Benchmark for Ba (Im-3m)

Longitudinal speed of sound
- calculated, vdW-DF2: 2.15 km/s
- calculated, LAK: 2.23 km/s
- calculated, DFT-LDA: 2.11 km/s
- calculated, GGA-PBEsol: 2.122 km/s
- calculated, r²SCAN: 2.174 km/s
- calculated, BEEF-vdW: 2.12 km/s
- calculated, revPBE: 2.07 km/s
- calculated, revTPSS: 2.12 km/s
- calculated, RPBE: 2.1 km/s
- calculated, optB88-vdW: 2.14 km/s
- calculated, GGA-PBE: 2.139 km/s
- calculated, MS2: 2.12 km/s
- calculated, r2SCAN+D4: 2.16 km/s
- calculated, vdW-DF-cx: 2.12 km/s
- expt.: 2080 m/s, or 2.08 km/s (bcc, 293 K)
- expt.: 2.16 km/s

Shear modulus
- calculated, vdW-DF-cx: 6.3 GPa
- calculated, HSE: 5.45 GPa
- calculated, PBE0: 5.14 GPa
- calculated, r2SCAN+D4: 6.05 GPa
- calculated, WC: 6.45 GPa
- calculated, GGA-PBE: 5.73 GPa
- calculated, DFT-LDA: 6.73 GPa
- calculated, revPBE+D3: 6.08 GPa
- calculated, PBEsol+D3(BJ): 7.12 GPa
- calculated, BLYP: 4.71 GPa
- calculated, r²SCAN: 6.06 GPa
- calculated, GGA-PBEsol: 6.35 GPa
- calculated, SCAN: 5.69 GPa
- calculated, AM05: 5.85 GPa
- expt.: 5 GPa
- expt.: 4.9 GPa (bcc)

Density
- calculated, GGA-PBEsol: 3.922 g/cm³
- calculated, r²SCAN: 3.51 g/cm³
- calculated, GGA-PBE: 3.594 g/cm³
- calculated, HSE: 3.4 g/cm³
- calculated, r2SCAN+rVV10: 3.63 g/cm³
- expt.: 3594 kg/m³, or 3.594 g/cm³ (bcc)
- expt.: 3.6 g/cm³ (bcc)
- expt.: 3.595 g/cm³ (293 K)
- expt.: 3.62 g/cm³ (cubic)

Young's modulus
- calculated, RPBE: 12.7 GPa
- calculated, PBE0: 12.9 GPa
- calculated, revPBE: 13.26 GPa
- calculated, rVV10: 15.2 GPa
- calculated, GGA-PBEsol: 15.55 GPa
- calculated, DFT-LDA: 16.61 GPa
- calculated, HSE06+D3: 15.2 GPa
- calculated, r2SCAN+rVV10: 15 GPa
- calculated, vdW-DF2: 13.2 GPa
- calculated, r²SCAN: 14.83 GPa
- calculated, BEEF-vdW: 14.1 GPa
- calculated, GGA-PBE: 14.14 GPa
- calculated, HSE: 13.5 GPa
- calculated, r2SCANh: 14.4 GPa
- expt.: 13 GPa (bcc)

Entropy at 300 K
- calculated, GGA-PBE: 63.42 J/(K mol Ba)
- calculated, GGA-PBEsol: 62.59 J/(K mol Ba)
- calculated, r²SCAN: 63.2 J/(K mol Ba)
- calculated, PET-OMAD-S (machine-learned potential): 63.05 J/(K mol Ba)
- calculated, DFT-LDA: 62.05 J/(K mol Ba)
- expt.: 62.8 J/(mol K) (standard entropy, bcc, 298 K)
- expt.: 62.48 J/(mol K) (standard entropy, 298 K)
- expt.: 63.2 J/(mol K) (standard entropy, 298 K)

Volume
- calculated, optB86b-vdW: 58.41 Å³/atom
- calculated, PW91: 62.57 Å³/atom
- calculated, PBE+D3: 59.64 Å³/atom
- calculated, r²SCAN: 65.05 Å³/atom
- calculated, BLYP: 66.4 Å³/atom
- calculated, PBEsol+SOC: 57.99 Å³/atom
- calculated, vdW-DF2: 64.25 Å³/atom
- calculated, DFT-LDA: 53.79 Å³/atom
- calculated, PBE0: 67.16 Å³/atom
- calculated, r2SCANh: 66.6 Å³/atom
- calculated, r2SCAN, at 300 K with vibrations: 66.21 Å³/atom
- calculated, PBE+D4: 62.73 Å³/atom
- calculated, GGA-PBE: 63.49 Å³/atom
- calculated, r2SCAN0: 67.87 Å³/atom
- expt.: 63.44 Å³/atom (300 K, diffraction)
- expt.: 62.50 Å³/atom (5 K, diffraction)

Bulk modulus
- calculated, PBE+D3: 9.08 GPa
- calculated, PBEsol, Reuss's bound at 300 K, on the crystal relaxed again in that: 8.82 GPa
- calculated, r2SCAN+rVV10: 8.75 GPa
- calculated, GGA-PBEsol: 9.27 GPa
- calculated, r²SCAN: 8.5 GPa
- calculated, r2SCAN0: 8.96 GPa
- calculated, B3LYP: 8.57 GPa
- calculated, DFT-LDA: 10.34 GPa
- calculated, LAK: 9.37 GPa
- calculated, GGA-PBE: 8.81 GPa
- calculated, PET-OMat-S (machine-learned potential): 8.5 GPa
- calculated, PBE0: 8.84 GPa
- calculated, HSE06+D3: 8.77 GPa
- calculated, HSE: 8.45 GPa
- expt.: 10.3 GPa (300 K)

Grüneisen parameter at 300 K
- calculated, DFT-LDA: 0.5
- calculated, GGA-PBEsol: 0.715
- calculated, PET-OMAD-S (machine-learned potential): 1.072
- calculated, GGA-PBE: 0.869
- calculated, r²SCAN: 0.765
- expt.: 0.9 (298 K, approximate)
- expt.: 0.86 (bcc)

Thermal expansion at 300 K
- calculated, PET-OMAD-S (machine-learned potential): 36.79 10⁻⁶/K
- calculated, DFT-LDA: 13.07 10⁻⁶/K
- calculated, GGA-PBEsol: 18.85 10⁻⁶/K
- calculated, r²SCAN: 19.61 10⁻⁶/K
- calculated, GGA-PBE: 22.29 10⁻⁶/K
- expt.: 20.6 10⁻⁶/K (298 K, CRC Handbook value)
- expt.: 18 10⁻⁶/K (350 K)

Transverse speed of sound
- calculated, GGA-PBE: 1.266 km/s
- calculated, GGA-PBEsol: 1.272 km/s
- calculated, vdW-DF2: 1.21 km/s
- calculated, rev-vdW-DF2: 1.26 km/s
- calculated, optB86b-vdW: 1.26 km/s
- calculated, revPBE+D3: 1.27 km/s
- calculated, revTPSS: 1.27 km/s
- calculated, revPBE: 1.24 km/s
- calculated, r2SCAN+D4: 1.3 km/s
- calculated, LAK: 1.27 km/s
- calculated, PET-MAD-S 1.6 (machine-learned potential): 1.343 km/s
- calculated, r2SCAN+rVV10: 1.31 km/s
- calculated, DFT-LDA: 1.24 km/s
- calculated, r²SCAN: 1.314 km/s
- expt.: 1.28 km/s
- expt.: 1160 m/s, or 1.16 km/s (W type (bcc))